| formula | symmetry | case | method | remark | average volume per atom [Å³/atom] | expt. |
|---|---|---|---|---|---|---|
| Cs2Sn2W3O12 (cesium tin tungsten oxide) | P213 | - | DFT-r2SCAN | - | 20.3 | - |
| PbHgSnS3 (lead mercury tin sulfide) | P3m1 | - | DFT-PBEsol | - | 23.1 | - |
| YScN2 | Pmmn | +1.5% biaxial strain in the (001) plane | N12 | - | 12.9 | - |
| SrCu2F6 (strontium copper fluoride) | Pnma | - | DFT-r2SCAN | - | 13.2 | - |
| LaAg2Au2 intermetallic | C2/m | - | DFT-r2SCAN | - | 21.9 | - |
| Se0.75Fe0.25O2 | P42/mbc | random alloy | r²SCAN+rVV10 | The cell didn't keep the structure that is given, since its atoms moved up to 1.6 Å from their sites, the atoms of one kind of site moved 0.96 Å together and it was strained by 8%, so its values are those of a distorted form | 14.3 | - |
| V3O5F | Pmn21 | - | r²SCAN+U | - | 10.2 | - |
| CoNi3Ga | R-3m | - | DFT-r2SCAN | - | 11.1 | - |
| SrCuAgGeS3Se | P1 | P = 4 GPa | BEEF-vdW | - | 21.3 | - |
| Ti3Pd4Sn | Pmma | - | DFT-r2SCAN | - | 16.1 | - |
| L10 VIr | P4/mmm | - | DFT-HSE06 | - | 13.4 | volume 13.79 Å³/atom (diffraction) |
| RhPdGe2 (rhodium palladium germanide) | Pmc21 | - | DFT-r2SCAN | - | 15.6 | - |
| MgLa3S | Pmmm | - | SevenNet-0 (machine-learned potential) | doubtful: it relaxed to a cell whose proportions differ from the given one's by over 8% | 30.7 | - |
| SrY11Zn2S10 (strontium yttrium zinc sulfide) | P21/m | - | DFT-r2SCAN | - | 22.3 | - |
| ilmenite LiNbO3 | - | ε_biax = -1% in the (11-20) plane | optB88-vdW | - | 11.2 | unstrained LiNbO3 (R-3): volume 11.26 Å³/atom (diffraction) |
| KLu2NbO6 (potassium lutetium niobium oxide) | C2/m | - | SevenNet-l3i5 (machine-learned potential) | - | 13.7 | - |
| La2CuAg3 intermetallic | Fmmm | - | DFT-r2SCAN | - | 23.9 | - |
| Al3B3As4Sb2 | P3m1 | ε_biax = -0.75% in the (0001) plane | SevenNet-l3i5+D3(BJ) (machine-learned potential) | - | 18.9 | - |
| minyulite (KAl2(PO4)2(OH)·4H2O) | - | - | r²SCAN+rVV10 | - | 9.1 | - |
| Ti7Te (titanium telluride) | Fm-3m | P = 3 GPa | GFN1-xTB (tight binding) | - | 17.8 | - |
| Hg2SiTe4 | I-42m | - | DFT-PBEsol | - | 33.1 | - |
| Ag8Se6S | Pm-3 | - | r²SCAN+rVV10 | - | 24.0 | - |
| Na2GeBr2Cl2 | Cmmm | under uniaxial strain of +2% in the [010] direction | rev-vdW-DF2 | - | 27.0 | - |
| ZrWAg intermetallic | P4/nmm | - | DFT-HSE06 | - | 18.2 | - |